Computed values

## orthorhombic TiRh2 (Cmmm), biaxially strained by +1% in the (001) plane, cell otherwise fixed
r²SCAN results
lowest zone-center optical phonon frequency (negative if imaginary): 93.81 cm⁻¹

## rhombohedral PaZr4S8 (R-3m)
r²SCAN results
free-carrier plasma frequency: 2.52 eV
square root of the mean-square Fermi velocity: 3.76 ×10⁵ m/s
electrical resistivity times electron MFP: 33.7 ×10⁻¹⁶ Ω m²
minimum plasma frequency: 0.71 eV
maximum Drude plasma frequency: 3.05 eV
resistivity scaling figure of merit ρλ for the best axis: 23.6 ×10⁻¹⁶ Ω m²

## luzonite Cu3AsS4, fluorine-on-sulfur substitution, in the growth limit that most favours this defect
r2SCAN with HSE06 band edges results
remark: further charges may be stable
formation energy at the VBM for charge state -1: 1.35 eV

## TlInSe2(110)/ZrSiO4(100)
r2SCAN+rVV10 results
W_sep: 0.35 J m-2
shortest nearest-neighbour distance across the interface: 2.73 Å
interface dipole Δ: 0.03 eV

## monoclinic SnReSe4 (C2/m)
PET-OMat-S (machine-learned potential) results
remark: doubtful: it includes the strain energy of another functional's geometry
E_f: -0.17 eV/atom

## L21 VFe2Al, +1% biaxial strain parallel to (001)
GGA-PBEsol results
lowest zone-center optical phonon frequency (negative if imaginary): 225.1 cm⁻¹

## rhombohedral Au2Al3Sn (R-3m)
r²SCAN results
density: 8.26 g/cm3
signed distance to the hull of all other phases (positive above): 41 meV/atom
energy of cohesion: 3.83 eV/atom
DOS at EF: 0.34 per eV per atom

## Ba3SrCo4O12 (Pm)
r2SCAN+U results
energy above the hull (EAH): 9 meV/atom
density: 5.91 g/cm3

## orthorhombic RbLiAg2Br4 (I222), neutral silver vacancy, pure-element reservoirs, 32-atom supercell
HSE results
remark: doubtful: it includes the strain energy of another functional's geometry
formation energy E_f: 1.42 eV

## hexagonal Ti2MoC2 (P-6m2)
BEEF-vdW results
E_f: -0.51 eV/atom

## paramontroseite vanadium dioxide (Pnma)
r²SCAN results
bulk modulus B0: 89 GPa
lab value: VO2 (monoclinic M1, P21/c): bulk modulus 213 GPa (300 K, high-pressure powder XRD)

## NdSb(100)/KCl(100), coincidence cell 2
r2SCAN+rVV10 results
remark: this method failed a lab check: work of separation
W_sep: 0.262 J m-2

## triclinic La4Co3MnO12 (P-1)
r2SCAN+U results
net magnetic moment μ: 0.50 Bohr magnetons per atom

## orthorhombic cesium tetrachlorocobaltate (Pnma)
r2SCAN+U+rVV10 results
average volume of cesium atoms by Bader partitioning: 37.9 Å3
average volume of cobalt atoms by Bader partitioning: 12.7 Å3
average volume of chlorine atoms by Bader partitioning: 34.1 Å3

## rhombohedral bismuth chloride (R-3c)
r²SCAN results
density: 4.39 g/cm3
signed distance to the hull of all other phases (positive above): 9 meV/atom
lab value: BiCl3 (Pna21): density 4.75 g/cm³ (printed as specific gravity)

## tetragonal Sr4GeTe5 (I4/mmm)
r2SCAN+SOC results
volume: 35.8 Å³ per atom

## cubic Hf3VPd4Sn4 (P-43m), double counting: fixed, bands: pbesol, kelvin: 600
PBEsol+DMFT at 600 K with a fixed double counting, paramagnetic results
PM-state E_gap (DMFT): 0.0 eV
DMFT quasiparticle mass enhancement m*/mb: 2.41
linear specific-heat coefficient γ (DMFT, per f.u.): 60.2 mJ/(mol K²)
DMFT long-time local moment along one axis in the paramagnetic state, maximum over sites: 1.77 Bohr magnetons
largest instantaneous local magnetic moment along one axis from DMFT: 2.55 Bohr magnetons

## monoclinic Ti3Te (P21/m)
r²SCAN results
average volume of titanium atoms by Bader partitioning: 15.2 Å3
average volume of tellurium atoms by Bader partitioning: 29.2 Å3

## Zr2Zn3In (Fmmm)
r²SCAN results
absorption cross section per particle volume (C_abs/V) for a small sphere immersed in water, 400 to 700 nm: 15 μm²/μm³
absorption cross section per particle volume (C_abs/V) for a small sphere immersed in water, 700 to 1350 nm: 5.3 μm²/μm³

## tetragonal Mg4In4Ga (I4/mmm)
r²SCAN results
size of the In NMR quadrupolar coupling CQ: 79.6 MHz
highest nuclear quadrupole resonance frequency of indium: 13.3 MHz
Vzz at the Ga nucleus: -4.73 ×10²¹ V/m²
Ga quadrupolar asymmetry parameter ηQ: 0.00
size of the Ga NMR quadrupolar coupling CQ: 19.6 MHz
highest nuclear quadrupole resonance frequency of gallium: 9.78 MHz

## Zr3Ti3Ge2As (P-62m)
BLYP results
DOS within ~0.2 eV of EF: 0.408 states/eV per atom

## Cd4TeSe3 (R3m), Li on Cd's site, site 3a at 0 0 0.75
HSE results
(1−/0) level relative to the valence band maximum: 0.09 eV
(1−/0) level's depth below the conduction band minimum: 0.83 eV

## monoclinic Fe5CoGe6 (P2/m), (001) facet
r²SCAN results
surface energy: 1.28 J m-2

## cubic CsK3O2 (Pn-3m)
HSE results
theoretical band-gap energy: 2.73 eV

## YRu2RhGa4 (R-3m)
r²SCAN results
volume: 16.2 Å³ per atom

## LiTlZrF6 (P312), +3% biaxial strain in the (0001) plane, other dimensions held
r²SCAN results
mean distance to the closest neighbouring atom: 2.126 Å
min. F–1NN distance: 2.023 Å
largest F–ligand distance in the first coordination shell: 2.103 Å

## tetragonal TiRuPtGa (I-4m2)
r²SCAN results
unscreened intraband plasma energy: 4.82 eV
minimum Drude plasma frequency over polarization directions: 1.79 eV
energy of the lowest-lying plasmon: 14.96 eV
αs (opaque sample): 43 %
light transmittance τv of a 10 nm layer: 15 %
width of the hyperbolic region: 1.04 eV

## tetragonal Y2CoIrB2N2 (P-4m2)
r²SCAN results
modulus of the Co atomic spin moment with SO coupling: 0.28 Bohr magnetons
total spin moment M_spin with spin–orbit coupling (SOC): 0.23 μB per formula unit

## orthorhombic Sc4SnCSb (Cmcm)
r²SCAN results
450 nm reflectance: 42 %
550 nm reflectance: 44 %
633 nm reflectance: 45 %
650 nm reflectance: 45 %

## rhombohedral Mn6Si3Ge (R3m), external pressure of 12 GPa
GGA-PBEsol results
net magnetic moment μ: 0.56 Bohr magnetons per atom

## Co2PdPtGe2 (Amm2)
GGA-PBEsol results
density: 11.77 g/cm3
signed distance to the hull of all other phases (positive above): 144 meV/atom
DOS at EF: 0.76 per eV per atom

## monoclinic iron monosilicide (C2/m)
r²SCAN results
elastic tensor component C44: 114 GPa
elastic tensor component C55: 145 GPa
elastic tensor component C66: 158 GPa
elastic tensor component C15: -11.9 GPa
elastic tensor component C25: 20.7 GPa
elastic tensor component C35: -22.7 GPa